Compound  Space group  Case  Functional  Result  measured
hafnon (hafnium orthosilicate)  -  temperature: 300, grain: 20  Boltzmann equation in the hybrid HSE06  HSE06-BTE ⟨κ_l⟩ at 300 K 19.95 W/m·K; HSE06 Boltzmann-transport lattice thermal conductivity κ_l along the poorest-conducting direction at 300 K 18.81 W/m·K; lattice thermal conductivity anisotropy ratio κ_max/κ_min at 300 K (BTE, HSE06) 1.18; mean frequency-normalised phonon linewidth at 300 K from HSE06 Boltzmann transport 1.00 %; orientation-averaged phonon thermal conductivity at 300 K for a crystallite size of 20 nm, calculated with the HSE06 hybrid functional 6 W/m·K  thermal conductivity = 11 W/(m K) (polycrystal, 295 K)
anatase-type stannic oxide  -  temperature: 300, grain: 20  Boltzmann equation in the hybrid HSE06  HSE06-BTE ⟨κ_l⟩ at 300 K 25.59 W/m·K; HSE06 Boltzmann-transport lattice thermal conductivity κ_l along the poorest-conducting direction at 300 K 19.28 W/m·K; lattice thermal conductivity anisotropy ratio κ_max/κ_min at 300 K (BTE, HSE06) 1.49; mean frequency-normalised phonon linewidth at 300 K from HSE06 Boltzmann transport 0.97 %; fractional contribution of the wave-like channel to κ_ph at T = 300 K (BTE, HSE06 force constants) 1.23 %; orientation-averaged phonon thermal conductivity at 300 K for a crystallite size of 20 nm, calculated with the HSE06 hybrid functional 8.5 W/m·K  SnO2 (P42/mnm): thermal conductivity = 30.3 W/(m K) (ceramic, 311 K, 98% SnO2, bulk density 6.62 g/cm3)
delafossite CuLaO2  -  temperature: 300  Boltzmann equation in the hybrid HSE06  HSE06-BTE ⟨κ_l⟩ at 300 K 17.97 W/m·K; HSE06 Boltzmann-transport lattice thermal conductivity κ_l along the poorest-conducting direction at 300 K 14.45 W/m·K; lattice thermal conductivity anisotropy ratio κ_max/κ_min at 300 K (BTE, HSE06) 1.73; mean frequency-normalised phonon linewidth at 300 K from HSE06 Boltzmann transport 2.61 %; fractional contribution of the wave-like channel to κ_ph at T = 300 K (BTE, HSE06 force constants) 0.89 %  -
MgTiSb2O8  Cmmm  temperature: 300, grain: 20  Boltzmann equation in the hybrid HSE06  HSE06-BTE ⟨κ_l⟩ at 300 K 22.68 W/m·K; HSE06 Boltzmann-transport lattice thermal conductivity κ_l along the poorest-conducting direction at 300 K 15.67 W/m·K; lattice thermal conductivity anisotropy ratio κ_max/κ_min at 300 K (BTE, HSE06) 1.80; mean frequency-normalised phonon linewidth at 300 K from HSE06 Boltzmann transport 1.17 %; fractional contribution of the wave-like channel to κ_ph at T = 300 K (BTE, HSE06 force constants) 2.07 %; orientation-averaged phonon thermal conductivity at 300 K for a crystallite size of 20 nm, calculated with the HSE06 hybrid functional 7 W/m·K  -